First-principles data

Task: estimate the hybrid DFT (HSE06) result for AlBNAs [P-6m2] (on the lattice of AlBNP).
Answer: computed minimum vertical band gap 1.173 eV

Q: What does vdW-DF-C09 give for Ca2NH [P-3m1]?
A: The computed minimum vertical band gap is 1.874 eV.

Q: What does DFT (PBE) give for a GaAlAsSb(11-20) slab [R3m] (film thickness 4.2 Å)?
A: The computed minimum vertical band gap is 1.641 eV.

Task: estimate the GLLB-SC result for KYS2 [R-3m].
Answer: computed minimum vertical band gap 5.092 eV

Q: What does PBE+D3(BJ) give for wurtzite BeSe [P63mc]?
A: The computed minimum vertical band gap is 4.090 eV.
Experiment gives BeSe (zincblende, F-43m) a smallest direct gap of 5.5 eV (direct gap at zone centre).

Task: estimate the HSE06@PBE result for ordered Ga0.2Al0.8As [Imm2].
Answer: computed minimum vertical band gap 2.126 eV

Q: What does GW (G0W0@PBE) give for cubic BAs [F-43m] (under an applied pressure of 9 GPa)?
A: The computed minimum vertical band gap is 4.192 eV.
Measurements on BAs (F-43m) at ambient pressure find a smallest direct gap of 4.12 eV (298 K, ellipsometry).

Task: estimate the B3LYP result for CdMg2N2 [P-3m1].
Answer: computed minimum vertical band gap 2.333 eV

Q: What does DFT (LDA) give for ordered ZnS0.5Te0.5 [P-4m2] ((001) biaxial strain, ε = +2.4%)?
A: The computed minimum vertical band gap is 0.913 eV.

Q: What does DFT (PBEsol) give for zinc-blende AlP ((001) biaxial strain, ε = +1%)?
A: The computed minimum vertical band gap is 2.981 eV.
Measurements on unstrained AlP (F-43m) find a smallest direct gap of 3.56 eV (300 K).

Task: estimate the PBE+D3(BJ) result for ZrSSe [P3m1] (+2.4% uniaxial strain along [11-20]).
Answer: computed minimum vertical band gap 1.038 eV

Q: What does HSE06@PBE give for β-Li3PO4 [Pmn21] ((100) biaxial strain, ε = +1.5%)?
A: The computed minimum vertical band gap is 7.617 eV.
As measured, unstrained Li3PO4 (Pnma) has an optical gap of 8.37 eV (single crystal, 78 K, optical absorption edge at K = 100 cm-1).

Task: estimate the hybrid DFT (HSE06) result for Ti2CO2 [I-4m2] (+1% uniaxial strain along [100]).
Answer: computed minimum vertical band gap 1.855 eV

Task: estimate the GW (G0W0@LDA) result for rock-salt LiCl.
Answer: computed minimum vertical band gap 9.206 eV
In the lab, it shows a band gap of 9.4 eV.

Q: What does DFT (PBEsol) give for vacancy-ordered double perovskite Cs2SnCl6 ((001) biaxial strain, ε = +0.5%)?
A: The computed minimum vertical band gap is 2.609 eV.
Measurements on unstrained Cs2SnCl6 (Fm-3m) find an optical gap of 4.66 eV (diffuse reflectance).

Task: estimate the DFT (LDA) result for GaN (-1% strain applied along the [0001] axis).
Answer: computed minimum vertical band gap 2.004 eV
As measured, unstrained GaN (hexagonal, P63mc) has a band gap of 3.4 eV.